Calculated properties

Experimentally, KBe2BO3F2 (R32) at ambient pressure has an optical gap of 8.43 eV (UV absorption edge).
Q: What does HSE06@PBE give for KBe2BO3F2 in R32 (P = 5 GPa)?
A: The computed smallest direct gap is 9.287 eV.

Q: What does GW (G0W0 from PBEsol) give for antifluorite Li2Se (biaxially strained by +1.5% in the (001) plane)?
A: The computed smallest direct gap is 4.876 eV.

Q: What does GW (G0W0 from PBEsol) give for GaAl2P2As in P3m1 (+1% biaxial strain in the (0001) plane)?
A: The computed smallest direct gap is 2.287 eV.

Task: estimate the PBE0@PBE result for InGaAl2N4 in Cm.
Answer: computed smallest direct gap 3.724 eV

In experiments on FeSi (P213), the smallest direct gap is 0.07 eV (cubic FeSi (B20), single crystal, 7 K, spectroscopic ellipsometry).
Task: estimate the optB88-vdW result for epsilon-FeSi.
Answer: computed smallest direct gap 0.217 eV

Q: What does rev-vdW-DF2 give for B2NAs in P-4m2 (remark: doubtful: the gap is so narrow that the bands may be crossed or inverted)?
A: The computed smallest direct gap is 0.100 eV.

Experiment gives PbSe (rocksalt, Fm-3m) at ambient pressure a smallest direct gap of 0.29 eV (300 K, direct).
Task: estimate the PBE result for rock salt PbSe (P = 2 GPa).
Answer: computed smallest direct gap 0.312 eV

Task: estimate the PBE result for MgCN2 in R-3m (+2.4% biaxial strain in the (0001) plane).
Answer: computed smallest direct gap 4.531 eV

Experiment gives bulk ZrNCl (R-3m) a smallest direct gap of 3.4 eV (at an unstated temperature, by optical absorption).
Q: What does LDA give for a two-dimensional (2D) nanosheet of ZrNCl in R-3m (thickness of 2 layers)?
A: The computed smallest direct gap is 2.070 eV.

Task: estimate the HSE06@PBE result for rhombohedral KNbO3.
Answer: computed smallest direct gap 4.817 eV

Task: estimate the PBEsol result for CaCN2 in R-3m (+1.5% biaxial strain in (0001), no Poisson relaxation).
Answer: computed smallest direct gap 4.296 eV

Task: estimate the HSE06@PBE result for a two-dimensional (2D) nanosheet of CdSeMoO6.
Answer: computed smallest direct gap 5.070 eV